Within r2SCAN+rVV10 with HSE06 band edges, 1L-WSSe (S side down) supported on RuAl(110) (remark: this method failed a lab check: a barrier's change between two contacts, against spectra) is found to have an electron barrier of 0.690 eV and a hole barrier of 1.24 eV.
Within r2SCAN, KGdTe2 (space group No. 166) is found to have a largest spin moment on one atom of 7.059 μB.
Within r2SCAN+rVV10, a-Si0.77Y0.23OxNy (N/(N+O) = 0.47) (remark: a learned potential made the glass) is found to have a Cahill-Pohl minimum thermal conductivity at 300 K of 1.3 W/(m K), a Cahill-Pohl minimum thermal conductivity at high temperature of 1.6 W/(m K), a longitudinal speed of sound of 7.18 km/s and a transverse speed of sound of 4.01 km/s.
K10O3I4 (space group No. 139) was studied in r2SCAN+rVV10, where its mean Bader basin volume (K) equals 22.0 Å³, its mean Bader basin volume (O) equals 21.5 Å³ and its mean Bader basin volume (I) equals 59.4 Å³.
Within r2SCAN, Ba2AgTaO6 (space group No. 225) is found to have a calculated least direct gap of 0.73 eV and a calculated band gap with spin-orbit coupling of 0.60 eV.
Within HSE06, the P-vacancy pair (P_Ge–V_Ge) in zinc blende Si0.5Ge0.5 (modeled as an ordered alloy) (remark: P_Ge–v_Ge(0) can rearrange into a lower defect; P_Ge–v_Ge can rearrange into a lower defect; v_Ge(0) can rearrange into a lower defect) is found to have a binding energy (positive if they attract) (between neutral defects) of 1.10 eV.
Within r2SCAN with HSE06 band edges, Ru2Si on Si(001), with B segregation (remark: this method failed its lab check) is found to have an electron barrier of 0.69 eV and a hole barrier of 0.43 eV.
Within r2SCAN, Ca2Ni3IrAs4 (space group No. 115) is found to have a field gradient Vzz (Ca) of 0.27 ×10²¹ V/m², a field gradient's asymmetry (Ca) of 0.96, a quadrupole coupling size (Ca) of 0.271 MHz and a highest NQR line (Ca) of 0.052 MHz.
ordered MoSe1.5S0.5 (space group No. 156) was studied in r2SCAN+rVV10 and r2SCAN, where its strongest Raman line equals 246 cm-1, its strongest Raman line percent of area equals 37, its strongest Raman line efficiency equals 2100 ×10⁻⁹ per cm per sr, its total Raman efficiency equals 5500 ×10⁻⁹ per cm per sr and its mean electronic permittivity equals 12.69.
The (131) face of V2B3 (space group No. 63) (B-terminated, with B and VB beneath) was studied in r2SCAN, where its outer atoms move out from slab middle (B) equals -0.05 Å.
LaMg2NiAl (space group No. 123) was studied in r2SCAN, where its elastic constant (C11) equals 153 GPa, its elastic constant (C12) equals 9.9 GPa, its elastic constant (C13) equals 16.1 GPa, its elastic constant (C33) equals 172 GPa, its elastic constant (C44) equals 34.2 GPa and its elastic constant (C66) equals 27.4 GPa.
Within PET-OMAD-S (machine-learned potential), Sc3SnO (space group Pm-3m) is found to have a volume of 16.8 Å³ per atom.
Within r2SCAN, CaPtAl4Ge2 (space group No. 166) (remark: metallic, and in good metals electrons carry most of the heat) is found to have a bulk over shear modulus of 1.96, a longitudinal sound speed of 5.10 km/s, a transverse sound speed of 2.81 km/s, a mean sound speed of 3.13 km/s, a Debye temperature of 344 K and a minimum lattice thermal conductivity of 0.81 W/(m K).
Within r2SCAN+U, CoSeO3·2H2O (space group P21/c) is found to have a gap slope with pressure of -4.8 meV/GPa, a calculated gap slope with log volume of 0.24 eV, a calculated least direct gap slope with log volume of 0.25 eV, a log moment slope with log volume of -0.01 and a hydrostatic bulk modulus of 49.4 GPa.
half-Heusler TaCoSn was studied in r2SCAN, where its volume equals 17.3 Å³ per atom.
Within r2SCAN, Sc3TiCo4 (space group P4/mmm) is found to have a volume of 14.9 Å³ per atom.
Within r2SCAN, RbMnTc2O8 (space group No. 147) is found to have a mean Bader charge (Rb) of 0.90 e, a mean Bader charge (Mn) of 1.69 e, a mean Bader charge (Tc) of 2.48 e and a mean Bader charge (O) of -0.94 e.
NaTl2InI4 (space group No. 10) was studied in r2SCAN+rVV10, where its volume equals 39.5 Å³ per atom.
Within HSE06, AgSn2SbSe4 (space group No. 10) is found to have a calculated band gap with spin-orbit coupling of 0.00 eV.
Within r2SCAN, ZrCoNi2 (space group No. 123) (remark: metallic, and in good metals electrons carry most of the heat) is found to have a bulk over shear modulus of 1.91, a longitudinal sound speed of 5.94 km/s, a transverse sound speed of 3.30 km/s, a mean sound speed of 3.67 km/s, a Debye temperature of 467 K and a minimum lattice thermal conductivity of 1.3 W/(m K).
The (11-20) surface of Nd3UO6Cl3 (space group P63/m) (ending in Cl over Cl, half a plane of Nd, 2 O and Nd, from the bulk band edges) was studied in HSE06 (remark: 4f levels left out), where its surface electron affinity equals 3.84 eV.
Within r2SCAN, TiSn3S7Se (space group No. 160) ([0001] axis strained uniaxially by -2%) is found to have an energy relative to the unstrained cell of 2.675 meV/atom and a uniaxial stress, positive in tension of -1.760 GPa.
Within r2SCAN+rVV10, La4Sb2AsTe (space group No. 10) is found to have an elastic constant (C46) of 21.1 GPa.
BaCu3O4 (space group Cmmm) was studied in BEEF-vdW, where its volume equals 15.8 Å³ per atom. Experimentally, it has a volume of 14.80 Å³/atom (diffraction).